DFT results

[r2SCAN] monoclinic Na₂Si₃O₇ (P2₁/c): band gap pressure coefficient = 48.2 meV/GPa, calculated change in band gap per unit volumetric strain = -2.70 eV, calculated direct-gap volume deformation potential a_V = -2.16 eV, bulk modulus B = 56.0 GPa
[r2SCAN] monoclinic InF₂ (C2/c): band gap pressure coefficient = -186 meV/GPa, calculated change in band gap per unit volumetric strain = 5.06 eV, calculated direct-gap volume deformation potential a_V = 5.06 eV, bulk modulus B = 27.2 GPa
[r2SCAN+rVV10] BaAu2SnSeS3 (P1): band gap pressure coefficient = -137 meV/GPa, calculated change in band gap per unit volumetric strain = 4.50 eV, calculated direct-gap volume deformation potential a_V = 4.48 eV, bulk modulus B = 33.0 GPa
[r2SCAN] monoclinic LiLa₂RuO₆ (P2₁/c): band gap pressure coefficient = -14.7 meV/GPa, calculated change in band gap per unit volumetric strain = 1.49 eV, calculated direct-gap volume deformation potential a_V = 1.49 eV, fractional change in magnetic moment per fractional change in volume = 0.15, bulk modulus B = 101 GPa
[r2SCAN+rVV10] monoclinic YInTe₂ (P2/m): band gap pressure coefficient = -174 meV/GPa, calculated change in band gap per unit volumetric strain = 5.10 eV, calculated direct-gap volume deformation potential a_V = 2.37 eV, bulk modulus B = 29.3 GPa
[r2SCAN] monoclinic ZnB₂S₄O₁₆ (P2₁/c): band gap pressure coefficient = 68.2 meV/GPa, calculated change in band gap per unit volumetric strain = -3.02 eV, calculated direct-gap volume deformation potential a_V = -3.02 eV, bulk modulus B = 44.3 GPa
[r2SCAN] stannite Cu₂CoSnSe₄: band gap pressure coefficient = 3.8 meV/GPa, calculated change in band gap per unit volumetric strain = -0.25 eV, calculated direct-gap volume deformation potential a_V = -1.25 eV, fractional change in magnetic moment per fractional change in volume = 0.25, bulk modulus B = 64.9 GPa [expt.: bulk modulus 51.2 GPa (stannite, ceramic, 300 K, ultrasonic)]
[r2SCAN] tetragonal Sr₄Hf₃O₁₀ (I4/mmm): band gap pressure coefficient = 10.4 meV/GPa, calculated change in band gap per unit volumetric strain = -1.60 eV, calculated direct-gap volume deformation potential a_V = -0.08 eV, bulk modulus B = 153 GPa
[r2SCAN] orthorhombic SrMg₂Ti₂O₇ (Imm2): band gap pressure coefficient = -19.0 meV/GPa, calculated change in band gap per unit volumetric strain = 2.50 eV, calculated direct-gap volume deformation potential a_V = 3.74 eV, bulk modulus B = 132 GPa
[r2SCAN] tetragonal ZnRuTaO₆ (P4₂nm): band gap pressure coefficient = -10.2 meV/GPa, calculated change in band gap per unit volumetric strain = 2.09 eV, calculated direct-gap volume deformation potential a_V = 1.55 eV, fractional change in magnetic moment per fractional change in volume = 0.16, bulk modulus B = 205 GPa
[r2SCAN+rVV10] trigonal Ba₃Mg₂Cu₂Sb₄ (P3̄m1): band gap pressure coefficient = -14.7 meV/GPa, calculated change in band gap per unit volumetric strain = 0.67 eV, calculated direct-gap volume deformation potential a_V = 0.28 eV, bulk modulus B = 45.9 GPa
[r2SCAN] monoclinic CuZn₂SeO₆ (C2/c): band gap pressure coefficient = 19.7 meV/GPa, calculated change in band gap per unit volumetric strain = -3.11 eV, calculated direct-gap volume deformation potential a_V = -2.95 eV, fractional change in magnetic moment per fractional change in volume = -0.02, bulk modulus B = 157 GPa
[r2SCAN] orthorhombic Ag₂InF₅ (Cmcm): band gap pressure coefficient = -83.9 meV/GPa, calculated change in band gap per unit volumetric strain = 3.69 eV, calculated direct-gap volume deformation potential a_V = 2.64 eV, bulk modulus B = 44.0 GPa
[r2SCAN] monoclinic ZnTiSiO₅ (Cc): band gap pressure coefficient = -12.5 meV/GPa, calculated change in band gap per unit volumetric strain = 1.59 eV, calculated direct-gap volume deformation potential a_V = 1.56 eV, bulk modulus B = 127 GPa
[r2SCAN] KZn(BH4)3 (R3): band gap pressure coefficient = -250 meV/GPa, calculated change in band gap per unit volumetric strain = 1.95 eV, calculated direct-gap volume deformation potential a_V = 1.57 eV, bulk modulus B = 7.8 GPa
[r2SCAN] Ca3Be6(B3O10)(BO3)2F (P63/m): band gap pressure coefficient = 13.8 meV/GPa, calculated change in band gap per unit volumetric strain = -2.13 eV, calculated direct-gap volume deformation potential a_V = -2.14 eV, bulk modulus B = 154 GPa
[r2SCAN] monoclinic SiPN₃ (Cc): band gap pressure coefficient = 59.7 meV/GPa, calculated change in band gap per unit volumetric strain = -8.59 eV, bulk modulus B = 144 GPa
[r2SCAN+U] monoclinic BaCoCr₂O₈ (C2/m): band gap pressure coefficient = -41.8 meV/GPa, calculated change in band gap per unit volumetric strain = 2.74 eV, calculated direct-gap volume deformation potential a_V = 2.07 eV, fractional change in magnetic moment per fractional change in volume = -0.08, bulk modulus B = 65.7 GPa
[r2SCAN] triclinic CuZrF₆ (P1̄): band gap pressure coefficient = -33.3 meV/GPa, calculated change in band gap per unit volumetric strain = 0.32 eV, calculated direct-gap volume deformation potential a_V = 0.35 eV, fractional change in magnetic moment per fractional change in volume = -0.02, bulk modulus B = 9.5 GPa
[r2SCAN+U+rVV10] triclinic C₄H₁₂Cu₃Mo₂N₂O₁₀ (P1̄): band gap pressure coefficient = -42.1 meV/GPa, calculated change in band gap per unit volumetric strain = 2.17 eV, calculated direct-gap volume deformation potential a_V = 2.26 eV, fractional change in magnetic moment per fractional change in volume = 0.05, bulk modulus B = 51.4 GPa
[r2SCAN] BiCuF6 (Fm-3m): band gap pressure coefficient = -25.3 meV/GPa, calculated change in band gap per unit volumetric strain = 2.22 eV, calculated direct-gap volume deformation potential a_V = 2.22 eV, fractional change in magnetic moment per fractional change in volume = 0.49, bulk modulus B = 87.7 GPa
[r2SCAN+rVV10] orthorhombic Au₂SnS₃ (Cmc2₁): band gap pressure coefficient = -66.1 meV/GPa, calculated change in band gap per unit volumetric strain = 1.33 eV, calculated direct-gap volume deformation potential a_V = 1.25 eV, bulk modulus B = 20.2 GPa
[r2SCAN] monoclinic Gd(IO₃)₃ (P2₁/c): band gap pressure coefficient = -33.2 meV/GPa, calculated change in band gap per unit volumetric strain = 1.10 eV, calculated direct-gap volume deformation potential a_V = 0.59 eV, fractional change in magnetic moment per fractional change in volume = 0.00, bulk modulus B = 33.2 GPa
[r2SCAN+U] monoclinic Mn₂P₃O₁₀ (P2₁/m): band gap pressure coefficient = 3.0 meV/GPa, calculated change in band gap per unit volumetric strain = -0.28 eV, calculated direct-gap volume deformation potential a_V = -0.32 eV, fractional change in magnetic moment per fractional change in volume = 0.12, bulk modulus B = 91.1 GPa